At the PBEsol level, ZnCdBeS3 (space group No. 8) shows a lowest optical phonon at the zone centre (negative if imaginary) of 69.04 cm⁻¹, a mean electronic relative permittivity of 5.999 and a long-wavelength refractive index (mean over directions) of 2.449.
Experimentally, unstrained TeO2 (alpha, tetragonal paratellurite, P41212) has an electronic permittivity of 5.38 (single crystal, along c, 300 K, FT-IR reflectance). Experimentally, unstrained TeO2 (phase not stated) has a refractive index of 2.26 (at 633 nm, circularly polarised light). At the r2SCAN level, gamma-tellurium dioxide (-3.6% strain applied along the [100] axis) shows a lowest optical phonon at the zone centre (negative if imaginary) of 59.73 cm⁻¹, a mean electronic relative permittivity of 4.718 and a long-wavelength refractive index (mean over directions) of 2.172.
According to vdW-DF2, Ti2PBi (space group No. 194) has a lowest optical phonon at the zone centre (negative if imaginary) of 59.83 cm⁻¹.
At the PBEsol level, aluminium sulfide (Al2S3) (space group No. 60) shows a lowest optical phonon at the zone centre (negative if imaginary) of 118.8 cm⁻¹.
At the r2SCAN level, Zn3Cd3S2Te4 (space group No. 8) (under biaxial strain of +1% in the (001) plane) shows a lowest optical phonon at the zone centre (negative if imaginary) of 24.99 cm⁻¹.
According to PBEsol, AuNb (space group No. 11) has a lowest optical phonon at the zone centre (negative if imaginary) of 53.91 cm⁻¹.
According to rVV10, Au2CS3 (space group No. 11) has a lowest optical phonon at the zone centre (negative if imaginary) of 17.17 cm⁻¹.
According to rVV10, SnHf2S2Se4 (space group No. 156) has a lowest optical phonon at the zone centre (negative if imaginary) of 17.60 cm⁻¹.
At the LDA level, Ga4AsBi3 (space group No. 121) shows a lowest optical phonon at the zone centre (negative if imaginary) of 39.71 cm⁻¹.
At the PBEsol level, TiSi2C3 (space group No. 156) shows a lowest optical phonon at the zone centre (negative if imaginary) of 53.77 cm⁻¹.
According to MACE-MPA-0 (machine-learned potential), Nb2PtAu (space group Cmmm) has a lowest optical phonon at the zone centre (negative if imaginary) of 79.82 cm⁻¹.
According to MACE-MPA-0+D3(BJ) (machine-learned potential), PbCdBr2I2 (space group C2/m) has a lowest optical phonon at the zone centre (negative if imaginary) of 30.03 cm⁻¹.
At the PBEsol level, Ni2CuIn (space group Pmmm) shows a lowest optical phonon at the zone centre (negative if imaginary) of 131.6 cm⁻¹.
At the r2SCAN level, In2CoZr6 (space group No. 189) shows a lowest optical phonon at the zone centre (negative if imaginary) of 68.97 cm⁻¹.
At the PET-OMat-S (machine-learned potential) level, CuBiTiS4 (space group Imma) (on the lattice of CuBiHfS4) shows a lowest optical phonon at the zone centre (negative if imaginary) of -110.6 cm⁻¹.
At the r2SCAN level, Rh2Fe3 (space group I4/mmm) shows a lowest optical phonon at the zone centre (negative if imaginary) of 122.8 cm⁻¹.
According to PET-OMat-S (machine-learned potential), VNbHf4C6 (space group No. 12) has a lowest optical phonon at the zone centre (negative if imaginary) of 101.9 cm⁻¹.
At the HISS level, 3R-cuprous ferrite shows a lowest optical phonon at the zone centre (negative if imaginary) of 131.7 cm⁻¹.
According to PBEsol, GaBiAg2Se4 (space group No. 82) has a lowest optical phonon at the zone centre (negative if imaginary) of 15.21 cm⁻¹, a mean electronic relative permittivity of 10.28 and a long-wavelength refractive index (mean over directions) of 3.206.
According to r2SCAN, Hg3Cd3S4Se2 (space group No. 156) has a lowest optical phonon at the zone centre (negative if imaginary) of 17.31 cm⁻¹.
According to BEEF-vdW, tetragonal platinum(II) sulfide (-1% strain applied along the [100] axis) has a lowest optical phonon at the zone centre (negative if imaginary) of 100.5 cm⁻¹.
According to PBEsol, TiZrSi2 (space group No. 31) has a lowest optical phonon at the zone centre (negative if imaginary) of 159.6 cm⁻¹, an electron-phonon coupling constant λ of 0.130 and an electrons' mean free path at 300 K of 15.31 nm.
According to GFN1-xTB (tight binding), PbAg2Br4 (space group No. 12) (under biaxial strain of -0.75% in the (010) plane) (remark: doubtful: it relaxed to a cell whose proportions differ from the given one's by over 8%) has a lowest optical phonon at the zone centre (negative if imaginary) of 28.83 cm⁻¹.
According to LDA, AlInO3 (space group No. 11) has a lowest optical phonon at the zone centre (negative if imaginary) of 84.22 cm⁻¹, a mean electronic relative permittivity of 3.513 and a long-wavelength refractive index (mean over directions) of 1.874.
At the PBEsol level, SbRhF6 (space group R-3) shows a lowest optical phonon at the zone centre (negative if imaginary) of 102.5 cm⁻¹.
At the r2SCAN level, NiNa2O2 (space group No. 164) shows a lowest optical phonon at the zone centre (negative if imaginary) of 41.55 cm⁻¹.
According to PET-OMAD-S (machine-learned potential), BiK2YSeS3 (space group No. 6) has a lowest optical phonon at the zone centre (negative if imaginary) of 51.56 cm⁻¹.
According to r2SCAN, AlRu3NbTi (space group No. 38) has a lowest optical phonon at the zone centre (negative if imaginary) of 134.7 cm⁻¹.
At the PET-MAD-S 1.6 (machine-learned potential) level, AuRuSr2Si2 (space group No. 115) (remark: doubtful: it relaxed to a cell whose proportions differ from the given one's by over 8%) shows a lowest optical phonon at the zone centre (negative if imaginary) of 103.6 cm⁻¹.
At the r2SCAN level, Cd3Hg2S5 (space group R3m) shows a lowest optical phonon at the zone centre (negative if imaginary) of 19.87 cm⁻¹.
At the PET-OMAD-S (machine-learned potential) level, GaInCu2S4 (space group No. 82) (+0.75% strain applied along the [110] axis) shows a lowest optical phonon at the zone centre (negative if imaginary) of 67.85 cm⁻¹.
At the PBEsol level, AlSc4Mg3 (space group No. 123) shows a lowest optical phonon at the zone centre (negative if imaginary) of 96.42 cm⁻¹, a resistivity from phonons at 300 K (in the basal plane) of 44.53 μΩ cm, a resistivity from phonons at 300 K (along c) of 64.76 μΩ cm, an electron-phonon coupling constant λ of 0.321 and an electrons' mean free path at 300 K of 3.716 nm.